ZnSO4 (Pnma, 24 atoms per cell, diffraction) by measurement -> unit-cell volume 277 Å³
CeFeSiH (P4/nmm, 8 atoms per cell) by measurement -> unit-cell volume 125 Å³